r²SCAN+D3(BJ) run on cubic La6LuScO2 in No. 225, -0.5% biaxial strain in the (001) plane finished: volume = 26.6 Å³ per atom
HISS run on WBC in P2/c, 2 + 2 superlattice finished: volume = 8.8 Å³ per atom
PET-OMAD-S (machine-learned potential) run on beta-strontium cyanamide finished: volume = 16.8 Å³ per atom [experimental value: volume 17.12 Å³/atom (293 K, diffraction)]
r²SCAN+rVV10 run on monoclinic hafnium tetrachloride in No. 13 finished: volume = 26.8 Å³ per atom [experimental value: volume 27.35 Å³/atom (diffraction)]